Simulation summary

We ran DFT-r2SCAN on Mg5Au6In [Immm] and found that its Fermi-level density of states is 0.25 per eV per atom.

We ran r2SCAN+rVV10 and r2SCAN on MgBeTe2 [Pmn21] and found that its dimensionless Fröhlich coupling strength for electrons is 0.485, its conduction-band polaron binding energy is 21 meV, its polaronic electron mass is 0.40 m0, its α_h is 0.639, its polaron binding energy for holes is 28 meV and its effective longitudinal optical phonon frequency is 43 meV.

We ran HSE06 + SOC on holes in Sr2GeSe4 [Ama2, No. 40] and found that its largest ratio of power factor to scattering time at 300 K is 9.8 ×10¹⁰ W/(m K² s), its largest ratio of power factor to scattering time at 600 K is 19 ×10¹⁰ W/(m K² s) and its largest ratio of power factor to scattering time at 900 K is 22 ×10¹⁰ W/(m K² s).

When C8H13I2NO [P21] is calculated with r2SCAN+rVV10, the m_e* is 5.50 m0.

We ran r2SCAN+rVV10 with HSE06 band edges on a body-centered cubic Ta(100)/NaCl-type TbN(100) Schottky contact (remark: this method failed a lab check: a barrier's change between two metals on one substrate; 4f levels left out) and found that its φ_Bn is -0.296 eV and its φ_Bp is 1.03 eV.

We ran DFT-r2SCAN on BaNiC2 [Amm2, No. 38] and found that its root-mean-square displacement of Ba along one axis at 298 K is 0.084 Å, its root-mean-square displacement of Ni along one axis at 298 K is 0.074 Å and its root-mean-square displacement of C along one axis at 298 K is 0.082 Å.

When Mn3(P2O7)2 [P-1, No. 2] is calculated with r2SCAN+U (remark: has imaginary modes), the phonon ω_min (imaginary modes negative) is -98 cm⁻¹.

We ran r2SCAN+rVV10 on Cu2ZnSnTe2Se2 [C2] (at 300 K) and found that its κ_lat is 6.9 W/(m·K), its phonon thermal conductivity of the isotopically pure crystal is 7.0 W/(m·K), its lattice thermal conductivity including grain-boundary scattering (100 nm grains) is 3.3 W/(m·K), its lattice component of thermal diffusivity is 4.4 mm²/s, its ρc_v is 1.57 MJ/(m³ K) and its heat-capacity-weighted anharmonic phonon linewidth as a percentage of frequency is 1.9.

We ran r2SCAN shifted to the HSE06 gap on TlSr2IO6 [R3] and found that its zero-frequency electronic refractive index is 1.93, its high-frequency dielectric constant ε_∞ is 3.72, its RI at 589 nm is 1.99, its birefringence Δn at long wavelengths is 0.025, its Δn(589 nm) is 0.025 and its ν_d is 20.

We ran DFT-r2SCAN on Li2Ba2ZrS5 [C2/m, No. 12] (+0.5% isotropic strain within the (001) plane) and found that its calculated lowest direct band-gap energy E_dir is 1.635 eV.

When interstitial Pd (Pd_{i}) diffusion in GaN (charge state 0) is calculated with DFT-HSE06, the migration energy in the (0 0 1) plane is 0.59 eV.

We ran DFT-PBEsol on Ti2Sn [P-62m] and found that its product of resistivity and electron mean free path along the c direction is 25.28 10⁻¹⁶ Ω m².

We ran r2SCAN with HSE06 band edges on C replacing N (CN) in Mg2GaPN4 [Pmn2_1, No. 31] (4b (0.22 0.81 0.09), allowed μ_i giving the lowest defect E_form) and found that its defect formation energy ΔH_D,q (q = 0, E_F = E_V) is 2.32 eV and its defect formation energy ΔH_D,q (q = -1, E_F = E_V) is 4.17 eV.

We ran DFT-HSE06 on MgCd2Zn2S5 [Imm2, No. 44] (+1% biaxial (001) strain at constant perpendicular cell length) (remark: without LO-TO splitting) and found that its highest-frequency Γ mode without LO–TO splitting is 377 cm⁻¹.

We ran DFT-r2SCAN on ThTiO4 [I4_1/amd, No. 141] and found that its energy above the ground-state hull is 33 meV/atom, its E_coh is 7.39 eV/atom, its density is 6.38 g/cc and its E_form (SOC) is -3.727 eV/atom.

We ran r2SCAN+rVV10 on CoTaSe4 [Pmn2_1, No. 31] and found that its density is 7.36 g/cc.

We ran r2SCAN+rVV10 on Bi2NbO5 [P2/m, No. 10] and found that its cell volume per atom is 15.9 Å3/atom.

When Ag2Al13 [P-1, No. 2] is calculated with DFT-r2SCAN, the formation energy is 0.03 eV/atom.

When CdP2 [I4122] is calculated with DFT-r2SCAN, the density is 4.303 g/cc, the mean NN distance is 2.345 Å, the lattice parameter a is 7.750 Å, the cell length c is 4.481 Å and the mean separation ⟨d⟩ between phosphorus and its 4 closest neighbors is 2.417 Å. Measurements on it find a = 7.683, c = 4.46 Å (X-ray diffraction). Measurements on CdP2 (α, Pna21) find a density of 4.18 g/cm³ (single crystal, X-ray).

When RbRhAs [P4/nmm, No. 129] is calculated with r2SCAN+rVV10, the L* value is 63, the color coordinate a* is -9, the CIELAB b* is -2 and the C* is 9.

We ran r2SCAN+U, at 300 K with vibrations on GaTiSbO6 [P4_2nm, No. 102] and found that its r2SCAN+U volume at 300 K including vibrational effects is 10.77 Å3/atom.

We ran DFT-r2SCAN on AgCu2PS4 [I-4, No. 82] and found that its shear modulus G is 25 GPa and its tensile modulus is 69 GPa.

We ran r2SCAN+rVV10 on RbZnPuSe3 [Cmcm] and found that its magnitude of the spin contribution to the plutonium magnetic moment in the presence of SOC is 4.66 Bohr magnetons and its total spin moment (SOC included) is 4.86 μB per formula unit.

We ran r2SCAN+rVV10 shifted to the HSE06 gap on HgInAlTe2Se2 [P1, No. 1] and found that its zero-frequency electronic refractive index is 2.83, its high-frequency dielectric constant ε_∞ is 8.02, its RI at 589 nm is 3.32, its birefringence Δn at long wavelengths is 0.123, its Δn(589 nm) is 0.157 and its optical absorption edge at 1 μm⁻¹ (direct transitions only) is 1.81 eV.

When holes in Sr3Sn2O7 [I4/mmm, No. 139] is calculated with r2SCAN + SOC, the thermopower at 900 K for a doping level of 1e+18 cm⁻³ is 814 μV K⁻¹, the thermopower at 900 K for a doping level of 1e+19 cm⁻³ is 616 μV K⁻¹, the thermopower at 900 K for a doping level of 1e+20 cm⁻³ is 419 μV K⁻¹ and the thermopower at 900 K for a doping level of 1e+21 cm⁻³ is 232 μV K⁻¹.

We ran DFT-r2SCAN on K2Pt(CN)6 [P-31m] (remark: without LO-TO splitting) and found that its highest-frequency Γ mode without LO–TO splitting is 2279 cm⁻¹.

We ran DFT-r2SCAN on Ca8MgRh2 [C2/m, No. 12] (remark: elastically unstable) and found that its C46 is -0.1 GPa.

When a Zn vacancy (VZn) in Sr3ZnPtO6 [R-3c, No. 167] is calculated with DD-RSH-CAM (remark: further charges may be stable), the ε(0/−) − E_v is 1.31 eV, the E_c − ε(0/−) is 4.36 eV, the ε(−/2−) − E_v is 1.79 eV and the E_c − ε(−/2−) is 3.88 eV.

We ran DFT-r2SCAN on Ti6PdSb2 [P-62m, No. 189] and found that its bare Drude plasma energy is 2.92 eV, its lowest principal unscreened plasma frequency is 1.46 eV, its first (lowest) plasmon energy is 16.83 eV, its −ε′/ε″ (633 nm) is 0.07, its opaque-surface solar absorptance α_sol is 42 % and its VLT (10 nm film) is 24 %.

We ran r2SCAN+rVV10 on RbY2CuTe4 [Cmcm] and found that its formation energy is -1.36 eV/atom.

We ran r2SCAN+rVV10 on As2Cl [C2/m, No. 12] and found that its bulk modulus is 20 GPa.

We ran r2SCAN+U+rVV10 on Co5MnO12 [C2/m, No. 12] and found that its C46 is 5.4 GPa.